Simulation summary

Crystal; Space group; System; Method; Result; experiment
intermetallic BaMgAg₄; Cmmm; spin-orbit: if heavy; phonons alone in r2SCAN, at 300 K; "phonon-limited resistivity at 300 K 16.75 μΩ cm; mean free path of electrons at 300 K in r2SCAN, with any correction for spin-orbit coupling 9.1 nm"; -
lanthanum yttrium zinc sulfide (La₂YZnS₅); Cmc2₁; -; DFT-r2SCAN; states at the Fermi level 0.17 per eV per atom; -
PbHOBr; P6₃mc; -; DFT-r2SCAN; lowest optical phonon at the zone centre (negative if imaginary) 28.79 cm⁻¹; -
intermetallic Sc₄Ru₂RhIn; R3̄m; -; DFT-r2SCAN; "elastic constant (C11) 186 GPa; elastic constant (C12) 109 GPa; elastic constant (C13) 92.9 GPa; elastic constant (C33) 193 GPa; elastic constant (C44) 47.5 GPa; elastic constant (C14) -10.5 GPa"; -
Mg8NiIn2; Immm; -; DFT-r2SCAN; "colour CIELAB (L*) 89; colour CIELAB (a*) 0.00; colour CIELAB (b*) -1; colour CIELAB (C*) 1"; -
intermetallic V₂Ni₃Rh₃; Pmmm; -; r2SCAN+SOC; "orbital moments (spins along b, V) -0.014 μB; orbital moments (spins along c, V) -0.007 μB"; -
intermetallic SrPtCuAl₅; Imm2; -; DFT-r2SCAN; "permittivity at 633 nm (ε1) 1.6; permittivity at 633 nm (ε2) 25"; -
C₁₂H₃₆Cl₃CrO₆S₆; R3̄; -; r2SCAN+rVV10; "field gradient Vzz (Cr) -0.51 ×10²¹ V/m²; field gradient's asymmetry (Cr) 0.00; quadrupole coupling size (Cr) 1.86 MHz; highest NQR line (Cr) 0.928 MHz; field gradient Vzz (O) 16.6 ×10²¹ V/m²; field gradient's asymmetry (O) 0.22"; -
intermetallic VNiPt₂; P4/mmm; -; DFT-r2SCAN; magnetic moment 0.29 μB per atom; -
strontium yttrium titanium oxide (Sr₄YTi₃O₁₂); Im3̄m; -; DFT-r2SCAN; "states at the Fermi level per eV per atom of its element (Sr 4d) 0.027; states at the Fermi level per eV per atom of its element (Y 4d) 0.003; states at the Fermi level per eV per atom of its element (Ti 3d) 0.003; states at the Fermi level per eV per atom of its element (O 2p) 0.48"; -
Ca3Hf2PbO9; P-3m1; -; DFT-PBEsol; volume 14.1 Å³ per atom; -
A15 Fe; -; -; DFT-r2SCAN; "unscreened plasma energy of free electrons 5.55 eV; lowest plasmon 9.98 eV; sunlight absorbed by an opaque piece 38 %; daylight through a 10 nm film 19 %; mean interband ε2 from 800 to 2500 nm 26"; Fe (Im-3m): plasma energy 4.09 eV (Drude fit by eye to infrared optical constants)